Simulation summary

| compound | space group | case | experimental value | method | remark | result |
|---|---|---|---|---|---|---|
| Mg5ZrIr6 | Cmmm, No. 65 | - | - | r2SCAN meta-GGA | - | resistivity × MFP, worst axis 10.5 ×10⁻¹⁶ Ω m² |
| GdYAl6 | P-6m2, No. 187 | 155Gd Mössbauer spectroscopy | - | r2SCAN meta-GGA | - | Gd IS (vs. SmPd3 source) 0.54 mm/s; electric quadrupole interaction parameter eQV_zz for gadolinium 1.60 mm/s; principal EFG component V_zz at the Gd site 3.63 ×10²¹ V/m²; electric field gradient asymmetry η at the gadolinium nucleus 0.03 |
| Ti3Al(0001)/SrTe(100) interface | - | - | - | r2SCAN+rVV10 with HSE06 band edges | this method failed a lab check: a barrier's change between two metals on one substrate | electron Schottky barrier 0.31 eV; hole Schottky barrier 1.89 eV |
| MgGeAs2(100)/AlInP2(001) [zincblende (100)] interface, fit 4 | - | - | - | r2SCAN+rVV10 | - | shortest interfacial contact distance 2.42 Å |
| Cs3Tl3PbCl8 | R-3m, No. 166 | - | - | r2SCAN + spin-orbit coupling | - | spin splitting of the valence band 0.00 meV; k-linear spin-splitting coefficient of the valence band 0.00 eV Å; conduction-band spin splitting 0.00 meV; CB spin-splitting coefficient α 0.00 eV Å |
| AgCuAuI4 | C2, No. 5 | - | - | r2SCAN meta-GGA | - | mean bond length at the Au site for 4-fold coordination 2.764 Å |
| Sc5SiS5(20-1) | C2/m, No. 12 | Sc3SiS2-terminated, with Sc2S3 beneath | - | r2SCAN meta-GGA | - | electron work function 3.76 eV |
| LiZnFeF6 | P321, No. 150 | - | - | HSE06 hybrid DFT | - | maximum absolute site-projected moment within Fe spheres 4.12 μ_B |
| stannite Cu2CdSnSe4 | - | - | - | r2SCAN meta-GGA | - | average phonon frequency 133 1/cm; Debye temperature from the first moment of the phonon density of states 254 K; max. phononic bandgap width 19 1/cm; phonon zero-point energy E_ZP 24.7 meV/atom; constant-volume specific heat (Cv, 298 K) 0.284 J g⁻¹ K⁻¹ |
| Ga2AlN2P | P3m1, No. 156 | - | - | r2SCAN meta-GGA | doubtful | ħω_p,c 1.355 eV |
| LuMn2Si2 | I4/mmm, No. 139 | - | - | r2SCAN meta-GGA | - | average QTAIM atomic volume of Lu 14.1 Å^3; average QTAIM atomic volume of Mn 12.9 Å^3; average QTAIM atomic volume of Si 18.1 Å^3 |
| CuCd2InS4 | I-42m | - | - | r2SCAN+rVV10 | - | crystal density 4.82 g/cm3; decomposition energy ΔE_d (compound minus competing phases) 10 meV/atom; cohesive energy of the solid 3.41 eV/atom |
| CuSnIrS4 | Imma | - | - | r2SCAN meta-GGA | - | hole effective mass along the b axis 0.35 m_e; effective mass of holes in the c direction 2.3 m_e; m*_h,a 3.9 m_e |
| ordered Ga0.6Al0.4N | I-4m2, No. 119 | - | - | DFT (PBEsol) | - | frequency of the lowest Γ-point optical mode (negative values denote imaginary frequencies) 135.8 1/cm |
| Sc6RuIn5 | Cmmm, No. 65 | - | - | r2SCAN meta-GGA | - | volume-normalized absorption cross section of a small nanosphere in water (400–700 nm) 14 μm²/μm³; volume-normalized absorption cross section of a small nanosphere in water (700–1350 nm) 4.2 μm²/μm³ |
| Zn2AlO2N | Cmc21, No. 36 | - | - | r2SCAN meta-GGA | - | largest linear electro-optic coefficient 1.64 pm/V; maximum electro-optic figure of merit n³r 14.0 pm/V; maximum n³r/ε with ε along the applied field 1.38 pm/V |
| ZnFe(CO3)2 | P-1, No. 2 | - | - | r2SCAN+U | - | band-gap shift per unit pressure -16.3 meV/GPa; calculated dE_g/d ln V 2.03 eV; calculated logarithmic volume derivative of the minimum direct bandgap 1.78 eV; d(log moment)/d(log volume) 0.02; B 124 GPa |
| LaInO | P4/nmm, No. 129 | - | - | HISS+SOC | - | calculated band gap E_g 0.00 eV |
| Bi2Sn2O7(110)/Si(110) interface | - | - | - | r2SCAN+rVV10 | - | work per unit area to separate the interface into two free surfaces 1.53 J/m^2; shortest interfacial contact distance 1.68 Å; interface dipole -0.585 eV |
| BaAu2O4 | I41/a, No. 88 | point defect V_{Ba}, at the chemical potentials of the host's decomposition phases | - | r2SCAN with HSE06 band edges | - | formation energy at the VBM for charge state -2 6.94 eV |
| BaAg2SnTe4 | I222, No. 23 | - | - | r2SCAN+rVV10 | - | real part of the dielectric function at 633 nm 13; imaginary part of the dielectric constant at a wavelength of 633 nm 3.8 |
| Hf3Ag5 | P4/mmm, No. 123 | - | - | r2SCAN meta-GGA | - | interband ε_2 at 0.5 eV 68; interband ε_2 at 0.75 eV 59; interband ε_2 at 1 eV 53; interband ε_2 at 1.25 eV 36; interband ε_2 at 1.5 eV 32; interband ε_2 at 2 eV 26 |
| YAl2Si2 | P-3m1 | - | - | isotropic Eliashberg theory in r2SCAN | - | isotropic Migdal–Eliashberg critical temperature 0.0 K |
| B11 AgTi | - | - | a = 2.903 Å | r2SCAN meta-GGA | - | crystal density 7.549 g/cm3; mean nearest-neighbour distance 2.836 Å; unit cell dimension a 2.890 Å; c-axis length 8.203 Å; average Ag-site bond length (12 nearest neighbors) 2.918 Å |
| SrMgZn2In | Imm2, No. 44 | - | - | r2SCAN meta-GGA | - | color coordinate L* 82; redness (a*) -4; CIELAB yellow-blue coordinate b* 3; C* 5 |
| NiCr2Se4 | C2/m | - | - | r2SCAN meta-GGA | - | energy separation to the next valence band of the same spin 0.03 eV |
| Ca2ScRuO6 | Fm-3m | - | - | HSEsol | not the ground state | calculated band gap E_g 1.64 eV |
| Ni2B | Pnma | - | Ni2B (tetragonal, I4/mcm): formation enthalpy -63.8 kJ/mol (298 K) | r2SCAN meta-GGA | - | formation energy -0.26 eV/atom |
| Ca2PdH6 | I4/mmm, No. 139 | - | - | r2SCAN meta-GGA | - | compression modulus 67 GPa |
| La2ScPd4Si3 | P-4m2 | - | - | r2SCAN meta-GGA | - | shear modulus μ 33.1 GPa; modulus of elasticity 90.6 GPa; Poisson's coefficient ν 0.37; crystal density 7.17 g/cm3; B 115 GPa; universal elastic anisotropy index 0.60 |
| LiMnPO5 | P-1, No. 2 | point defect Si_{P}, 1 out of 4 | - | r2SCAN+rVV10 | - | total spin moment per cell 1 μ_B; maximum spin magnetic moment on a single atom 2.436 μ_B |
| Ca5Ga2As6 | Pbam, No. 55 | point defect Se_{As}, Wyckoff site 4h, x = 0.16, y = 0.1, z = 0.5 | - | r2SCAN with HSE06 band edges | - | zero-phonon line for hole capture in charge state 0 0.52 eV; reorganisation energy λ for hole capture by a centre of charge 0 0.41 eV; mean phonon energy ħω for hole capture at q = 0 20 meV; HR factor S, lower limit (h⁺ capture, charge state 0) 20.8; classical barrier height E_b for nonradiative h⁺ capture at q = 0 0.01 eV |